First-principles data

NiTiZn2 [I4/mmm] was studied in r2SCAN, where its orbital-resolved DOS at E_F for Ti 3d (eV⁻¹ per Ti atom) equals 0.94, its orbital-resolved DOS at E_F for Ni 3d (eV⁻¹ per Ni atom) equals 0.46 and its orbital-resolved DOS at E_F for Zn 3d (eV⁻¹ per Zn atom) equals 0.010.

L12 Pd3Ti (uniaxial strain ε = -2.4% along [111]) was studied in MACE-MPA-0 (machine-learned potential), where its V/N equals 15.0 Å^3/atom. Measurements on unstrained Pd3Ti (Pm-3m) find a volume of 13.94 Å³/atom (diffraction).

AuZn6Zr2 [P-3m1] was studied in r2SCAN, where its unscreened Drude plasma frequency ħω_p equals 4.13 eV, its lowest plasmon frequency equals 13.77 eV, its plasmonic FOM (−Re ε/Im ε) at 633 nm equals 0.17, its solar energy absorption of an opaque layer equals 39 %, its luminous transmittance T_lum for a 10 nm thin film equals 27 % and its width of the hyperbolic frequency range equals 0.00 eV.

cubic CaO(100) on a wolframite NiWO4(010) substrate was studied in r2SCAN+rVV10 with HSE06 band edges, where its VBM of the film relative to the substrate equals 0.673 eV and its CBM of the film relative to the substrate equals 2.10 eV.

C13H16Br2Zr [P-1] was studied in r2SCAN, where its band gap E_g neglecting spin-orbit coupling (r2SCAN) equals 2.15 eV.

Cl2F12Pb7 [P-6] was studied in r2SCAN, where its largest purely electronic Pockels coefficient r_el equals 0.11 pm/V.

Within r2SCAN, CaCu10Hf [Pmmm] is found to have a density of states at the Fermi level with spin-orbit coupling of 0.53 per eV per atom and a SOC-corrected cohesive energy of 3.99 eV/atom.

Within r2SCAN, Bi2Pt3S2 [I2_13] is found to have a ratio of absorption cross-section to particle volume for a small sphere suspended in water at wavelengths of 400 to 700 nm of 16 μm²/μm³ and a ratio of absorption cross-section to particle volume for a small sphere suspended in water at wavelengths of 700 to 1350 nm of 5.9 μm²/μm³.

F7LuZr [P2_1] was studied in r2SCAN, where its formation energy from the elements equals -4.18 eV/atom.

Within Boltzmann transport with scattering in proportion to the density of states (r2SCAN's bands fitted to HSE06's, with spin-orbit coupling), BiS4Tl [Ibca] (temperature: 900, bands: hse06) is found to have a thermopower of the undoped material at 900 K with DOS-proportional scattering of 284 uV/K.

Within HSE06, Pb2S2Se3Zn3 [Imm2] is found to have a calculated minimum direct energy gap of 1.611 eV.

In2Pd [I4/mcm] was studied in MACE-MPA-0 (machine-learned potential), where its bulk modulus B_0 equals 67 GPa.

Within r2SCAN, the (11-20) surface plane of In2LaMgPd4 [R-3m] (d_slab = 11.3 Å) is found to have an electron work function of 3.94 eV.

Within r2SCAN, La2FeRhSi2 [P-4m2] is found to have a shortest Fe–Si bond length of 2.43 Å, a shortest Rh–Si bond length of 2.43 Å and a shortest La–Fe bond length of 3.08 Å.

Within PBEsol, O substituting for C (site 3 of 3) in TaNb5C6 [R32] (1 in 12) is found to have an electronic DOS in a window of about ±0.4 eV centered on the Fermi energy of 0.459 states/eV per atom.

AsSc4Te3 [Cmmm] was studied in r2SCAN, where its √⟨u_a²⟩ of Sc at 298 K equals 0.100 Å, its root-mean-square displacement of scandium atoms along b at 298 K equals 0.101 Å, its 298 K rms displacement ⟨u_c²⟩^(1/2) of scandium atoms equals 0.104 Å, its √⟨u_a²⟩ of As at 298 K equals 0.090 Å, its root-mean-square displacement of arsenic atoms along b at 298 K equals 0.092 Å and its 298 K rms displacement ⟨u_c²⟩^(1/2) of arsenic atoms equals 0.085 Å.